Laboratory data

Researchers measured PtPb (B8_1, P63/mmc, Z = 2) and found that its unit cell volume is 85.97 Å³, or 21.49 Å³ per atom.
When Cr2O3 (R-3c, hexagonal axes, Z = 6, diffraction) is measured, the unit cell volume is 289.5 Å³, or 9.65 Å³ per atom.
When Na5NbO5 (C2/c, 44 atoms per cell, diffraction) is measured, the unit cell volume is 610.3 Å³, or 13.87 Å³ per atom.
When Hf5Si3 (D8_8 hexagonal, P63/mcm, Z = 2) is measured, the unit cell volume is 299.4 Å³, or 18.71 Å³ per atom.
When Y4Be33Pt16 (I-43d, 212 atoms per cell, 295 K, diffraction) is measured, the unit cell volume is 2452 Å³, or 11.57 Å³ per atom.
Researchers measured C13H23N3O3 (P1, Z = 1, 293 K, diffraction) and found that its unit cell volume is 373.4 Å³, or 8.89 Å³ per atom.
When Hg2Cl2 (calomel, I4/mmm, Z = 2) is measured, the unit cell volume is 218.8 Å³, or 27.35 Å³ per atom.
Researchers measured V3Si (A15, Pm-3n, 8 atoms per cell) and found that its unit cell volume is 105.4 Å³, or 13.18 Å³ per atom.
When NiAsRh (P4/nmm, Z = 2, diffraction) is measured, the unit cell volume is 78.3 Å³, or 13.05 Å³ per atom.
When C8H10ClN3O (P-1, 46 atoms per cell, 150 K, diffraction) is measured, the unit cell volume is 462.7 Å³, or 10.06 Å³ per atom.
When K2CoP4H8O16 (P-1, Z = 1, 292 K, diffraction) is measured, the unit cell volume is 361.3 Å³, or 11.66 Å³ per atom.
Researchers measured Gd2Fe17 (Th2Zn17 type, R-3m, hexagonal axes, Z = 3) and found that its unit cell volume is 779.6 Å³, or 13.68 Å³ per atom.
When Li2MoO4 (Fd-3m, Z = 8) is measured, the unit cell volume is 599.9 Å³, or 10.71 Å³ per atom.
When HfC (NaCl type, Fm-3m, 8 atoms per cell) is measured, the unit cell volume is 100.1 Å³, or 12.51 Å³ per atom.
Researchers measured C15H8Cl4O (P1, 28 atoms per cell, 296 K, diffraction) and found that its unit cell volume is 355.9 Å³, or 12.71 Å³ per atom.
When K3Ge4Au (Pmmn, 16 atoms per cell) is measured, the unit cell volume is 482 Å³, or 30.13 Å³ per atom.